## BaAsH (space group P2_1/m)
PET-OMat-S (machine-learned potential) results
minimum optical phonon frequency ω_min at the Γ point (imaginary modes negative): 44.13 1/cm

## HgCdTe2 (space group Cm), at 300 K
r2SCAN+rVV10 results
κ_ph: 0.68 W/mK
isotope-pure lattice thermal conductivity (LTC): 0.68 W/mK
lattice contribution to the thermal conductivity with 100 nm grains: 0.52 W/mK
lattice component of thermal diffusivity: 0.58 mm²/s
isochoric volumetric heat capacity: 1.17 MJ/(m³ K)
anharmonic phonon line width in % of frequency (heat-capacity-weighted average): 6.0

## PtP2Br8 (space group C2/m)
r2SCAN+rVV10 shifted to the HSE06 gap results
calculated absorption edge offset above E_g: 0.31 eV
direct-transition absorption coefficient α(589 nm): 0.00 per μm
ideal PCE at 0.5 μm absorber thickness (direct transitions only): 9.1 %

## wurtzite gallium mononitride (space group P6_3mc), (Sc_{Ga}–Ga_{i}) defect complex
r²SCAN results
remark: the host may rearrange around Sc_Ga–Ga_i(0); the host may rearrange around Sc_Ga–Ga_i(-1)
metastable (-/0) thermodynamic transition level above the valence band edge: 2.24 eV

## Sm3Ru2Ge4 (space group C2/m)
r²SCAN results
Drude plasma frequency: 2.70 eV
root-mean-square Fermi velocity: 3.71 ×10⁵ m/s
bulk resistivity × electron mean free path: 26.4 ×10⁻¹⁶ Ω m²
minimum plasma frequency: 1.88 eV
maximum plasma energy ħω_p: 3.09 eV
product of resistivity and electron mean free path along the most favourable axis: 20.8 ×10⁻¹⁶ Ω m²

## TiN(100)/TbN(100) interface
r2SCAN+rVV10 with HSE06 band edges results
remark: this method failed a lab check: a barrier's change between two metals on one substrate; 4f levels left out
Schottky barrier to the conduction band: -0.269 eV
Schottky barrier to the valence band: 0.999 eV

## Mo2ThSi2C (space group P4/mmm)
r²SCAN results
density of states at the Fermi level with spin-orbit coupling: 0.43 per eV per atom

## Ag2Rb2SeTe (space group P-6m2)
SCAN+rVV10 results
remark: doubtful: the gap is so narrow that the bands may be crossed or inverted
calculated lowest direct bandgap: 0.072 eV

## Zn3MgNa2Rb2As4 (space group Fmm2), at p = 4.5 GPa
PET-OMat-S+D3(BJ) (machine-learned potential) results
minimum optical phonon frequency ω_min at the Γ point (imaginary modes negative): 76.64 1/cm

## BiSbTe2S (space group R3m)
optB86b-vdW results
ΔE_f: -0.24 eV per atom

## AuMoTi2 (space group P4/mmm)
r²SCAN results
bulk modulus K: 170 GPa

## perovskite BaZrS3 (space group Pnma), N on S's site, site 4c at 0.5 0.25 0.56
r2SCAN+rVV10 with HSE06 band edges results
zero-phonon line for electron capture in charge state 0: 1.12 eV
relaxation energy E_rel (electron capture, initial charge 0): 0.45 eV
average phonon energy ⟨ħω⟩ for electron trapping at a defect of charge 0: 27 meV
Huang–Rhys factor (lower bound) for electron capture in the 0 charge state: 16.6
classical NMP barrier (e⁻ capture, initial charge state 0): 0.24 eV
luminescence band maximum for radiative capture of an electron by the defect with charge 0: 0.66 eV

## calcium scandium oxide (space group Fd-3m), O_{i}, Δμ at the growth limit of lowest defect ΔH_f
r2SCAN with HSE06 band edges results
remark: further charges may be stable
formation energy (E_F = E_g/2): 1.86 eV

## Sn4Pd2Sb (space group R-3m), neutral Sb_{Pd}, vs. pure elements, 28 atoms/cell
r²SCAN results
formation energy E_f: 1.99 eV

## InCd2CuS4 (space group I-42m), temp. 300 K
r²SCAN results
κ_ph: 7.9 W/mK
isotope-pure lattice thermal conductivity (LTC): 8.0 W/mK
lattice contribution to the thermal conductivity with 100 nm grains: 3.3 W/mK
lattice component of thermal diffusivity: 4.8 mm²/s
isochoric volumetric heat capacity: 1.65 MJ/(m³ K)
anharmonic phonon line width in % of frequency (heat-capacity-weighted average): 1.9

## Au6Ca2Ge (space group P-3m1)
r²SCAN results
small-sphere absorption in water over the 400–700 nm range: 23 μm²/μm³
small-sphere absorption in water over the 700–1350 nm range: 4.0 μm²/μm³

## TiNaRbO3 (space group C2/c), temp. 600 K
r²SCAN results
ω at 50% κ_ph accumulation (100 nm grains): 110 1/cm
ω at 90% κ_ph accumulation (100 nm grains): 522 1/cm

## Pd6Sr2BP (space group R-3m)
r²SCAN results
mean atomic volume: 17.9 Å³ per atom

## molybdenum diboride (space group R-3m), spin-orbit: if heavy
anisotropic Eliashberg theory in r2SCAN results
anisotropic Eliashberg Tc with the r2SCAN functional (incl. SOC correction, if any): 0.0 K

## Cu3S2Cl2 (space group I2_13)
r²SCAN results
crystallographic density D_x: 3.787 g/cm^3
nearest-neighbor distance averaged over all atoms: 2.211 Å
lattice constant a: 8.297 Å
average bond length from S to its 3 closest atoms: 2.157 Å

## IrRhFe6 (space group P4/mmm)
r2SCAN with spin–orbit coupling results
total spin magnetisation (μ₀M_spin): 2.20 T

## AgYP (space group P-6m2)
GGA-PBEsol results
crystallographic density D_x: 6.508 g/cm^3
nearest-neighbor distance averaged over all atoms: 2.634 Å
lattice constant a: 4.170 Å
length of lattice vector c: 3.858 Å
mean Ag-site bond distance (CN = 3): 2.408 Å

## chromium(III) oxide chloride (space group Pmmn)
rVV10 results
lattice constant a: 3.202 Å
lattice constant b: 3.894 Å
length of lattice vector c: 7.671 Å
measured: a = 3.179 Å (on the paper's own axes)

## C12H12BN8Tl (space group P-1)
r2SCAN+rVV10 results
elastic constant C11: 22.4 GPa
elastic constant C12: 7.6 GPa
elastic constant C13: 10.9 GPa
elastic constant C22: 23.5 GPa
elastic constant C23: 5.6 GPa
elastic constant C33: 31.4 GPa